{"formula": "Lu2Si4CN6", "sg": "P21/c", "xc": "an estimate of Ce³⁺'s light (PBEsol ΔSCF and a learned potential's force constants)", "estimated FWHM of each of the two Ce³⁺ emission bands at 300 K [meV]": 227}